When AuCu (P4/mmm) at ambient pressure is measured, the volume is 14.39 Å³/atom (diffraction).
Task: estimate the DFT-PBEsol result for L10 AuCu [P4/mmm] (at p = 12 GPa).
Answer: volume 13.4 Å³ per atom

Q: What does PBE+D3(BJ) give for a two-dimensional crystal of HfSeTe (double layer, interlayer rotation 180°, Te–Te eclipsed across the interface)?
A: The lattice parameter along the a axis is 3.805 Å, the mean nearest-neighbour (NN) spacing is 2.735 Å, the distance between the outermost atomic planes is 9.845 Å and the centre-to-centre interlayer spacing is 6.472 Å.

Task: estimate the r²SCAN+rVV10 result for BiInSe3 [R3m].
Answer: crystal density 6.85 g cm⁻³, energy above the lowest-energy combination of other phases 4 meV per atom and cohesive energy (E_coh) 3.21 eV per atom

Q: What does DFT-PBEsol give for BAlP2 [P-4m2]?
A: The lowest q = 0 optical phonon frequency ν_opt (minus sign if imaginary) is 101.3 cm^-1, the directionally averaged lattice thermal conductivity κ_L at 300 K is 42.51 W/mK, the κ_L (⊥ c, 300 K) is 51.33 W/mK, the c-axis lattice thermal conductivity at 300 K is 24.87 W/mK and the average lattice thermal conductivity of the isotopically pure crystal at 300 K is 43.11 W/mK.

Task: estimate the DFT-PBEsol result for LiZnP [F-43m] (at p = 8 GPa).
Answer: lowest q = 0 optical phonon frequency ν_opt (minus sign if imaginary) 276.1 cm^-1, directionally averaged lattice thermal conductivity κ_L at 300 K 22.81 W/mK and average lattice thermal conductivity of the isotopically pure crystal at 300 K 23.71 W/mK

Task: estimate the r²SCAN+rVV10 result for Ba2ThS6 [P4_2/nmc].
Answer: net magnetization 0.00 μ_B/atom

Task: estimate the DFT-PBE result for Be8Cu2MgCd [P-4m2] (1 + 1 superlattice) (remark: doubtful).
Answer: D(E) averaged from about 0.4 eV below to about 0.4 eV above E_F 0.190 states/eV per atom

Task: estimate the DFT (r2SCAN) result for Mg5Ga3Sn [Amm2].
Answer: net magnetization 0.00 μ_B/atom

Task: estimate the DFT (r2SCAN) result for Cu5Te2Br [P212121].
Answer: net magnetization 0.00 μ_B/atom

Q: What does DFT-PBEsol give for YAg2 [I4/mmm] (with the lattice vectors of ScAg2)?
A: The mean nearest-neighbour (NN) spacing is 2.849 Å and the ⟨d_NN⟩ (Y site, 10-fold coordination) is 2.902 Å.

Measurements on ZnS (F-43m) find a volume of 20.51 Å³/atom (diffraction).
Q: What does DFT-PBE give for zincblende ZnS [F-43m]?
A: The volume is 20.2 Å³ per atom.

In the lab, unstrained ZnSe (zincblende, F-43m) shows a hole mass of 0.6 m_e (300 K).
Task: estimate the DFT-PBE result for zincblende ZnSe (+2.25% biaxial strain parallel to (001)).
Answer: hole effective mass (harmonic mean over directions) 0.223 m_0, E_strained − E_unstrained 5.284 meV per atom and mean biaxial stress (tension positive) 1.549 GPa

Task: estimate the r²SCAN+rVV10 result for Sc4NCl6 [Pbam].
Answer: net magnetization 0.00 μ_B/atom

As measured, AgReO4 (I41/a) has a formation enthalpy of -735.8 kJ/mol (evaluated thermochemical data). As measured, AgReO4 (I41/a) has a volume of 14.18 Å³/atom (297 K, diffraction).
Q: What does RPBE give for AgReO4 [P3_121] (compare: structure)?
A: The volume calculated with the RPBE functional is 29.15 Å³ per atom and the RPBE enthalpy of formation ΔH_f at 0 K is -1.311 eV per atom.

Q: What does DFT (r2SCAN) give for NaCu2Si [R-3m]?
A: The crystal density is 4.01 g cm⁻³, the energy above the lowest-energy combination of other phases is 20 meV per atom, the cohesive energy (E_coh) is 3.45 eV per atom and the DOS at the Fermi level is 0.30 per eV per atom.

Measurements on unstrained Sr(Ga0.5Ta0.5)O3 (alloy, cubic perovskite, Pm-3m) find a static permittivity of 27 (ceramic, at 1 MHz).
Q: What does DFT-PBEsol give for Sr2GaTaO6 [Fm-3m] (+2% biaxial strain parallel to (110))?
A: The low-frequency dielectric constant is 46.2.

In the lab, BaSeO4 (Pnma) shows a formation enthalpy of -1144 kJ/mol (298.15 K, calorimetry of Selivanova et al.).
Task: estimate the DFT (r2SCAN) result for BaSeO4 [I4_1/a].
Answer: formation energy per atom -1.85 eV per atom

Q: What does r²SCAN+U give for CoTcO3 [Fddd]?
A: The formation energy per atom is -1.49 eV per atom.

Q: What does DFT (r2SCAN) give for LiLuCl2 [P6_3/mmc] (spin polarization neglected)?
A: The volume is 19.1 Å³ per atom.

Task: estimate the HSE06@PBE result for Li8SO3 [Pm-3m].
Answer: calculated band gap 4.73 eV

Q: What does DFT-PBEsol give for C15 SrIr2 (+3% biaxial strain parallel to (001))?
A: The D(E) averaged from about 0.2 eV below to about 0.2 eV above E_F is 1.089 states/eV per atom, the directionally averaged bare plasma frequency is 3.311 eV, the Drude ħω_p (ab-plane component) is 3.182 eV, the intraband plasma frequency ω_p (E ∥ c) is 3.556 eV, the orientation-averaged ρλ product is 13.99 10⁻¹⁶ Ω m² and the resistivity–mean free path product in the basal plane is 15.54 10⁻¹⁶ Ω m².

Task: estimate the r²SCAN+rVV10 result for Rb3BrCl2 [P4/mmm].
Answer: net magnetization 0.00 μ_B/atom

Q: What does DFT-PBEsol give for CaAlSiH [P4/nmm]?
A: The crystal density is 2.48 g cm⁻³ and the DOS at the Fermi level is 0.12 per eV per atom.

Task: estimate the DFT (r2SCAN) result for Li4TeO4 [Cm].
Answer: crystal density 3.08 g cm⁻³ and cohesive energy (E_coh) 3.88 eV per atom

Q: What does hybrid DFT (HSE06) give for Ba2Sn [Fm-3m]?
A: The volume is 50.0 Å³ per atom.

Q: What does GW (G0W0@r²SCAN) give for NaLaS2 [R-3m]?
A: The calculated band gap is 3.92 eV.

Task: estimate the DFT (r2SCAN) result for PtCd4 [Im-3m].
Answer: crystal density 8.87 g cm⁻³, cohesive energy (E_coh) 2.26 eV per atom and DOS at the Fermi level 0.228 per eV per atom

Q: What does hybrid DFT (HSE06) give for LiLuO2 [I4_1/amd]?
A: The calculated band gap is 5.90 eV.

Q: What does DFT (r2SCAN) give for the La3Mg3Ni2Al(10-10) surface [P-62m] (spin polarization neglected)?
A: The surface energy per unit area is 0.92 J/m2.

Task: estimate the r²SCAN, for the best-conducting or the mean polarisation result for Sr4Sb4I3 [I4/mmm].
Answer: lowest plasmon energy for the electric field along the most conductive direction or averaged over directions 14.29 eV

Measurements on ZrS2 (P-3m1) find a highest zone-centre phonon of 335 cm⁻¹ (Raman at room temperature).
Task: estimate the MACE-MPA-0 (machine-learned potential) result for ZrS2 [P42/nmc] (remark: without LO-TO splitting).
Answer: highest phonon wavenumber at q = 0 (without LO–TO splitting) 328 cm^-1

Task: estimate the MACE-MPA-0 (machine-learned potential) result for a neutral Al_i center in AgAl [P-6m2] ((0001) biaxial strain ε = +0.8%, 36-atom cell, Ag-rich limit).
Answer: E_f 2.79 eV